Computed values

We ran PET-MAD, harmonic (on a structure that the potential relaxed and DFT didn't) on InAlO₂ (I4̄2d) and found that its lowest zone-center optical phonon frequency (MLIP, imaginary shown as negative) is -120 cm-1, its highest Γ-point phonon frequency without LO-TO splitting (machine-learning potential) is 850 cm-1, its lowest cell-doubling zone-boundary phonon frequency (MLIP, imaginary modes shown as negative) is -113 cm-1, its largest imaginary phonon frequency from a machine-learning potential (given as negative, 0 if none) is -120 cm-1 and its MLIP maximum phonon frequency is 879 cm-1.

When Ru2Ge (Cmcm) (element: Ge) is calculated with PET-OMAD, harmonic (on a structure that the potential relaxed and DFT didn't), the lowest zone-center optical phonon frequency (MLIP, imaginary shown as negative) is 64 cm-1, the highest Γ-point phonon frequency without LO-TO splitting (machine-learning potential) is 260 cm-1, the lowest cell-doubling zone-boundary phonon frequency (MLIP, imaginary modes shown as negative) is 37 cm-1, the largest imaginary phonon frequency from a machine-learning potential (given as negative, 0 if none) is 0 cm-1, the MLIP maximum phonon frequency is 260 cm-1 and the MLIP-predicted mean phonon wavenumber is 162 cm-1.

We ran a learned potential, harmonic, on a structure that the potential relaxed and DFT didn't on NaYPt₂As₂ (P6₃/mmc) and found that its lowest zone-center optical phonon frequency (MLIP, imaginary shown as negative) is 24 cm-1, its highest Γ-point phonon frequency without LO-TO splitting (machine-learning potential) is 237 cm-1, its lowest cell-doubling zone-boundary phonon frequency (MLIP, imaginary modes shown as negative) is 16 cm-1, its largest imaginary phonon frequency from a machine-learning potential (given as negative, 0 if none) is 0 cm-1, its MLIP maximum phonon frequency is 257 cm-1 and its MLIP-predicted mean phonon wavenumber is 131 cm-1.

We ran a learned potential, harmonic, on a structure that the potential relaxed and DFT didn't on KNaAl₂Si₂O₈ (P1) and found that its lowest zone-center optical phonon frequency (MLIP, imaginary shown as negative) is 50 cm-1, its highest Γ-point phonon frequency without LO-TO splitting (machine-learning potential) is 1095 cm-1, its lowest cell-doubling zone-boundary phonon frequency (MLIP, imaginary modes shown as negative) is 32 cm-1, its largest imaginary phonon frequency from a machine-learning potential (given as negative, 0 if none) is 0 cm-1, its MLIP maximum phonon frequency is 1124 cm-1 and its MLIP-predicted mean phonon wavenumber is 471 cm-1.

When ZrTi₃H₄ (Cmmm) (element: H) is calculated with a learned potential, harmonic, on a structure that the potential relaxed and DFT didn't, the lowest zone-center optical phonon frequency (MLIP, imaginary shown as negative) is 158 cm-1, the highest Γ-point phonon frequency without LO-TO splitting (machine-learning potential) is 1430 cm-1, the lowest cell-doubling zone-boundary phonon frequency (MLIP, imaginary modes shown as negative) is 86 cm-1, the largest imaginary phonon frequency from a machine-learning potential (given as negative, 0 if none) is 0 cm-1, the MLIP maximum phonon frequency is 1432 cm-1 and the MLIP-predicted mean phonon wavenumber is 757 cm-1.

We ran a learned potential, harmonic, on a structure that the potential relaxed and DFT didn't on ScOsSn (P6̄2m) (element: Sn) and found that its lowest zone-center optical phonon frequency (MLIP, imaginary shown as negative) is 79 cm-1, its highest Γ-point phonon frequency without LO-TO splitting (machine-learning potential) is 260 cm-1, its lowest cell-doubling zone-boundary phonon frequency (MLIP, imaginary modes shown as negative) is 45 cm-1, its largest imaginary phonon frequency from a machine-learning potential (given as negative, 0 if none) is 0 cm-1, its MLIP maximum phonon frequency is 262 cm-1 and its MLIP-predicted mean phonon wavenumber is 157 cm-1.

When indium(III) sulfide (In₂S₃) (Pm) (element: In) is calculated with PET-OMAD, harmonic (on a structure that the potential relaxed and DFT didn't), the lowest zone-center optical phonon frequency (MLIP, imaginary shown as negative) is -40 cm-1, the highest Γ-point phonon frequency without LO-TO splitting (machine-learning potential) is 357 cm-1, the lowest cell-doubling zone-boundary phonon frequency (MLIP, imaginary modes shown as negative) is -43 cm-1, the largest imaginary phonon frequency from a machine-learning potential (given as negative, 0 if none) is -43 cm-1 and the MLIP maximum phonon frequency is 368 cm-1. Measurements on In2S3 (beta, I41/amd) find a highest zone-centre phonon of 368 cm⁻¹ (300 K, Raman).